First-principles data

We ran vdW-DF2 on Al4 Ba1 Se7 (No. 7) and found that its volume is 28.9 Å³ per atom. When Al4 Ba1 Se7 (Pc) is measured, the volume is 25.32 Å³/atom (93 K, diffraction).
We ran HSE06 on Fe1 S14 Si2 Y6(10-10) surface (No. 143) (half a layer of Fe termination above S, S, Y and S, from the bulk band edges) and found that its surface electron affinity is 2.95 eV.
We ran r²SCAN+SOC on Ag2 Se3 Si1 (No. 36) (remark: The undoped crystal's own electrons and holes change the coefficient by 10 μV/K or more up to 10¹⁸ per cm³ at 900 K, and the second set's often at heavier doping and lower temperature too. Those values hang on the gap, and on giving electrons and holes the same relaxation time. r2SCAN usually makes a gap too narrow. HSE06 gives these bands a gap of 1.47 eV) and found that its undoped conductivity over relaxation time (600 K) is 0.00050 ×10¹⁸ per Ω m s and its undoped conductivity over relaxation time (900 K) is 0.018 ×10¹⁸ per Ω m s.
When N8 Pb3 Si3 (No. 174) is calculated with PBEsol0, the calculated band gap is 1.96 eV.
When tetragonal niobium oxyphosphate (300 K) is calculated with r2SCAN, the lattice thermal conductivity is 9.9 W/(m K), the isotopically pure lattice thermal conductivity is 9.9 W/(m K), the lattice thermal conductivity in 100 nm grains is 6.9 W/(m K), the lattice thermal diffusivity is 4.4 mm²/s, the isochoric heat capacity is 2.25 MJ/(m³ K) and the heat capacity weighted anharmonic linewidth percent of frequency is 1.4.
We ran r2SCAN on the point defect Os_Hf in amorphous O-Hf (33.3 at.% Hf, balance O) (arithmetic mean over sites) (remark: the same calculation in HSE06 failed its lab check; a learned potential made the glass) and found that its transition level above valence band (+2/+1) is 1.08 eV, its transition level above valence band (+1/0) is 2.08 eV, its transition level above valence band (0/-1) is 2.74 eV and its transition level above valence band (-1/-2) is 3.19 eV.
We ran PET-MAD-S 1.6+D3(BJ) (machine-learned potential) on a nanosheet of titanium dichloride (No. 160) (layer count 4) and found that its cleavage energy is 0.34 J/m².
When As2 In7 P5 (No. 160) is calculated with PET-MAD-S 1.6 (machine-learned potential), the elastic constant C44 is 24.38 GPa, the Poisson's ratio (Hill average) is 0.305, the Vickers hardness (empirical estimate) is 4.199 GPa, the longitudinal speed of sound in a polycrystal is 4.470 km/s, the transverse speed of sound in a polycrystal is 2.366 km/s and the elastic Debye temperature is 264.2 K.